| formula | symmetry | system | theory | remark | result | expt. |
|---|---|---|---|---|---|---|
| YScPt<sub>4</sub>Al<sub>2</sub> | P-6m2, No. 187 | - | r2SCAN | - | G 51.9 GPa; E-modulus 139 GPa; Poisson's ratio 0.34; density 11.3 g/cm3; B 147 GPa; universal elastic anisotropy (A<sub>U</sub>) 0.07 | - |
| hexagonal Ni<sub>3</sub>Sn | - | -2.4% uniaxial strain along [1-100] | HSEsol+SOC | - | cell volume per atom 12 Å3/atom | unstrained Ni3Sn (P63/mmc): volume 12.89 Å³/atom (diffraction) |
| ZrV<sub>5</sub>Mo<sub>6</sub> | Immm, No. 71 | - | r2SCAN | - | unscreened plasma energy of the conduction electrons 6.48 eV; minimum unscreened ħω_p over polarizations 5.49 eV; energy of the lowest-lying plasmon 11.24 eV; −ε<sub>1</sub>/ε<sub>2</sub> at 633 nm 0.08; solar absorptivity of the opaque material 32 %; daylight transmission at 10 nm thickness 15 % | - |
| interface of β-(Al<sub>x</sub>Ga<sub>1−x</sub>)<sub>2</sub>O<sub>3</sub> (x = 0.25) with β-Al<sub>1.25</sub>In<sub>0.5</sub>Ga<sub>0.25</sub>O<sub>3</sub> on a (−201) β-Al<sub>1.25</sub>In<sub>0.5</sub>Ga<sub>0.25</sub>O<sub>3</sub> substrate | - | - | a dielectric-dependent hybrid + spin-orbit coupling | this method failed a lab check: barrier for holes | band offset VBM(β-Al<sub>0.5</sub>Ga<sub>1.5</sub>O<sub>3</sub>) − VBM(β-Al<sub>1.25</sub>In<sub>0.5</sub>Ga<sub>0.25</sub>O<sub>3</sub>) -0.0388 eV | - |
| Rb6I2BrCl2 | C2/m | - | r²SCAN+rVV10 | - | DOS at the Fermi level 0.052 per eV per atom | - |
| Y2Zn4AlGa3 | C222 | - | optB88-vdW | doubtful: it includes the strain energy of another functional's geometry | formation energy -0.4 eV atom⁻¹ | - |
| Mg3In6Sn2 | P1 | - | r2SCAN | - | In 5s projected DOS at the Fermi level (states/eV per In atom) 0.10; In 5p projected DOS at the Fermi level (states/eV per In atom) 0.39; Sn 5s projected DOS at the Fermi level (states/eV per Sn atom) 0.074; Sn 5p projected DOS at the Fermi level (states/eV per Sn atom) 0.48 | - |
| Li<sub>7</sub>TaO<sub>6</sub> | R3, No. 146 | - | r2SCAN | - | longitudinal e<sub>max</sub> 0.64 C/m²; longitudinal piezoelectric d constant maximised over direction 6.4 pC/N; maximum shear piezoelectric charge constant 12.3 pC/N; hydrostatic charge coefficient d<sub>h</sub> (absolute value) 1.0 pC/N; maximum longitudinal piezoelectric voltage coefficient 58.8 mV m/N; maximum thickness-mode electromechanical coupling coefficient k_t² 2.4 % | - |
| LiF (100) [Fm-3m]/BiOI (001) [P4/nmm] interface | - | - | r²SCAN+rVV10 with HSE06 band edges | - | band offset VBM(LiF) − VBM(BiOI) -2.36 eV; band offset CBM(LiF) − CBM(BiOI) 7.48 eV | - |
| TaNi<sub>2</sub>Te<sub>2</sub> | Pnma, No. 62 | - | r²SCAN+rVV10 | - | ρλ product along the least favorable axis 406 ×10⁻¹⁶ Ω m² | - |
| BiTcO<sub>4</sub>F | C2/m, No. 12 | - | r2SCAN | - | magnitude of the Tc quadrupole coupling constant 40.9 MHz; highest-frequency Tc NQR line 6.65 MHz; electric field gradient (EFG) V<sub>zz</sub> at fluorine nuclei 7.46 ×10²¹ V/m²; EFG asymmetry (F) 0.29 | - |
| Hf<sub>2</sub>ZrSiO<sub>8</sub> | Cmm2, No. 35 | - | r2SCAN | - | formation energy -3.5 eV atom⁻¹ | - |
| SrGeTeO<sub>6</sub> | P312, No. 149 | - | r2SCAN | - | position of the strongest infrared absorption band 527 cm-1; highest infrared intensity among the vibrational modes 2154 km/mol; infrared intensity sum 5321 km/mol; highest polar longitudinal optical phonon frequency 741 cm-1 | - |
| Nb<sub>2</sub>W<sub>3</sub>Mo<sub>6</sub> | C2/m, No. 12 | - | r2SCAN | - | mean Nb Bader volume 14.7 Å^3; mean W Bader volume 17.6 Å^3; mean Mo Bader volume 15.8 Å^3 | - |
| Ta<sub>4</sub>W<sub>3</sub>Mo<sub>4</sub> | C2/m, No. 12 | - | r2SCAN | - | plasma frequency 6.03 eV; RMS Fermi velocity 7.37 ×10⁵ m/s; figure of merit ρ<sub>0λ</sub> 10.7 ×10⁻¹⁶ Ω m²; smallest principal plasma frequency 5.26 eV; maximum plasma energy ħω_p 6.84 eV; product of resistivity and electron mean free path along the most favourable axis 8.35 ×10⁻¹⁶ Ω m² | - |
| A15 vanadium-gallium | - | +1.5% biaxial strain in the (001) plane | r2SCAN | - | softest optical mode frequency at q = 0 (negative if unstable) 11.58 cm-1 | - |
| AgCuAl<sub>2</sub>Te<sub>4</sub> | I-4, No. 82 | - | r²SCAN+rVV10 | - | rms atomic displacement of silver per Cartesian direction at 0 K 0.050 Å; rms atomic displacement of copper per Cartesian direction at 0 K 0.054 Å; rms atomic displacement of aluminum per Cartesian direction at 0 K 0.055 Å; rms atomic displacement of tellurium per Cartesian direction at 0 K 0.040 Å | - |
| Al<sub>2</sub>B<sub>2</sub>P<sub>3</sub>N | P3m1, No. 156 | - | r2SCAN | - | density 2.846 g/cm3; nearest-neighbor distance averaged over all atoms 1.968 Å; cell length a 3.314 Å; unit-cell parameter c 11.20 Å; mean N-site bond distance (CN = 4) 1.965 Å | - |
| CaLa5Te6 | C2/m | - | r²SCAN+rVV10 | - | G 26.0 GPa; E-modulus 67.7 GPa; Poisson's ratio 0.30; density 6.21 g/cm3; B 56.9 GPa; universal elastic anisotropy (A<sub>U</sub>) 4.2 | - |
| Fe<sub>7</sub>Al<sub>3</sub> | C2/m, No. 12 | - | r²SCAN+rVV10 | - | formation energy -0.2 eV atom⁻¹ | - |
| cesium strontium fluoride | R-3c, No. 167 | K dopant on a Cs site (KCs), 1 in 6 | GW (G0W0 from PBE) | - | theoretical max. energy gap near E<sub>F</sub> 9.511 eV; theoretical ε(lowest unoccupied) − ε(highest occupied) 9.511 eV | - |
| CaHfPd<sub>6</sub> | P4/mmm, No. 123 | - | r2SCAN | - | theoretical SOC-corrected band gap 0.00 eV | - |
| MgHg<sub>3</sub>S<sub>4</sub> | P-43m, No. 215 | - | r²SCAN+rVV10 and r²SCAN | - | longitudinal e<sub>max</sub> 0.78 C/m²; longitudinal piezoelectric d constant maximised over direction 18.1 pC/N; maximum shear piezoelectric charge constant 31.4 pC/N; hydrostatic charge coefficient d<sub>h</sub> (absolute value) 0.0 pC/N; maximum longitudinal piezoelectric voltage coefficient 107 mV m/N; maximum thickness-mode electromechanical coupling coefficient k_t² 4.4 % | - |
| SrSn<sub>2</sub>As<sub>2</sub> | R-3m, No. 166 | (01-12) slab, terminated by Sn over As | r²SCAN+rVV10 | - | outward relaxation of surface Sn atoms relative to the slab center -0.36 Å | - |